Calculated properties

* Sb2AsS2 (C2/m): hybrid DFT (HSE06) calculated smallest valence-to-conduction band separation at the same k-point 0.84 eV
* MnPtSe₄ (C2/m, No. 12): rev-vdW-DF2 bulk elastic modulus 49 GPa
* low quartz (silicon dioxide): rigid-ion Morse (force field) volume 12.7 A^3/atom [expt.: volume = 12.56 Å³/atom (298 K, diffraction)]
* KNaNbCl₆ (P-31c, No. 163): r²SCAN+rVV10 electron band mass 6.00 m_0
* Sb₂OF₈ (C2/m, No. 12): r²SCAN+rVV10 bandgap pressure coefficient αP -35.0 meV/GPa, calculated volume deformation potential of the band gap aV 0.33 eV, calculated derivative of the smallest direct gap with respect to ln V 0.32 eV, bulk modulus of elasticity 9.3 GPa
* Naples yellow (P3₁21, No. 152): hybrid DFT (HSE06) calculated band-gap energy 2.58 eV
* La₂Cu₃InGe₄ (P-4m2, No. 115): DFT (r2SCAN) unscreened plasma energy of the conduction electrons 3.10 eV, smallest principal value of unscreened ħω_p 1.45 eV, lowest-energy plasmon 14.07 eV, fraction of incident sunlight absorbed by an opaque specimen 43 %, light transmittance τv of a 10 nm layer 20 %, bandwidth of hyperbolic dispersion 0.00 eV
* Pt7Ag6 (R-3m): DFT (r2SCAN) DOS at the Fermi level 0.47 per eV per atom
* I4/mmm In(001) on 4H SiC(11-20): r²SCAN+rVV10 (remark: this method failed a lab check: work of separation) W_sep 1.63 J/m²
* AlPO4 (Cmmm): DFT (r2SCAN) volume 8.0 A^3/atom [expt.: AlPO4 (P3121): volume = 12.89 Å³/atom (diffraction)]
* Sr₂NiPt₂ (Immm, No. 71): DFT (r2SCAN) imaginary part of the interband dielectric function at 3 eV 7.8, imaginary part of the interband dielectric function at 5 eV 7.1
* Cu₈Al₃(100) slab (C2/m, No. 12), t_film = 4.0 Å: DFT (LDA) WF 4.74 eV
* La3Ga2Ge3 (I4cm): DFT (r2SCAN) imaginary part of the interband dielectric function at 0.5 eV 42, imaginary part of the interband dielectric function at 0.75 eV 33, imaginary part of the interband dielectric function at 1 eV 36, imaginary part of the interband dielectric function at 1.25 eV 35, imaginary part of the interband dielectric function at 1.5 eV 28, imaginary part of the interband dielectric function at 2 eV 19
* MoFe4Ir (F-43m): DFT (r2SCAN) saturation magnetization 1.39 T, spin polarization ratio at the Fermi level -35 %
* Ca2MnRhO6 (P21/m), at 600 K: r²SCAN+U lattice heat conductivity 3.5 W/m-K, monoisotopic lattice thermal conductivity 3.6 W/m-K, lattice thermal conductivity including grain-boundary scattering (100 nm grains) 3.0 W/m-K, phonon thermal diffusivity 0.99 mm²/s, ρc_v 3.57 MJ/(m³ K), anharmonic phonon linewidth as a percentage of phonon frequency (weighted by heat capacity) 4.2
* Ni3PS (P21/m): DFT (r2SCAN) reflectance (λ = 450 nm) 42 %, reflectance (λ = 550 nm) 49 %, reflectance (λ = 633 nm) 53 %, reflectance (λ = 650 nm) 54 %